crystal	space group	system	theory	atomic volume [Å^3/atom]	experimental value
Ag2HfIn	#225	-	r2SCAN	19.0	-
Ba1.5Sr1.5GeO	#62	randomly substituted solid solution	r²SCAN+rVV10	28.0	-
SrHgBr4	I41/a	-	r²SCAN+rVV10	31.8	-
Ag2GaZn5	#107	-	r2SCAN	15.3	-
ZrPd2Mg	P63/mmc	-	GAM	18.8	-
Mg5MnO6	#12	-	r²SCAN+U	9.6	-
Pt3W	#59	-	r2SCAN	15.2	-
Rb2KOBr	P4/mmm	-	r²SCAN+rVV10	30.5	-
CaScMg7Sn	Amm2	-	r2SCAN	24.4	-
Au4Ti	#87	-3% uniaxial strain parallel to [110]	HSE12	16.7	-
Bi4CdGe2Mg	#82	-	PBEsol	34.1	-
C17H14BrNO4	P-1	-	r²SCAN+rVV10	9.7	-
BaNi2Si4SrZn2	#21	-	HSE06	18.2	-
Nb3Rh	#225	-	BEEF-vdW	17.0	Nb3Rh (Pm-3n): volume 16.73 Å³/atom (diffraction)
YMnAl3	Pnma	-	r2SCAN	18.7	-
Co2Cu7Fe	#6	-	r2SCAN	11.4	-
AsGa4Sb3	#121	-	LDA	26.3	-
gamma′-Co3Ti	-	-0.75% (001) biaxial strain	MACE-MPA-0 (machine-learned potential)	11.6	unstrained Co3Ti (Pm-3m): volume 11.38 Å³/atom (diffraction)
AuAg	P21/m	-	r2SCAN	17.5	-
LaN6NbTa2	#139	-	r2SCAN	12.5	-
PdC6N4H8Cl2	#2	-	r²SCAN+rVV10	10.9	volume 11.53 Å³/atom (100 K, diffraction)
SSnSr3	#62	-	r2SCAN	35.6	-
Pb2S2SeSn2Te	#8	-	r2SCAN	28.6	-
Sn7C	Pmm2	-0.75% uniaxial strain along [001]	SevenNet-l3i5 (machine-learned potential)	30.0	-
Au11CuLa	#12	-	r2SCAN	18.8	-
Br6K2NaNp	#14	-	r²SCAN+rVV10	33.0	-
F6NiSn	#148	-	LDA	11.7	volume 13.18 Å³/atom (diffraction)
AcF2I	#164	-	MACE-MPA-0+D3(BJ) (machine-learned potential)	23.3	-
Li3Ag2SnBr8	R3m	-	r²SCAN+rVV10	26.6	-
Ba3Pt2	#164	-	r2SCAN	33.7	-
CLa2N2O2	#164	-	PBEsol	16.2	-
HfCo2P2	I4/mmm	-	WC	12.4	-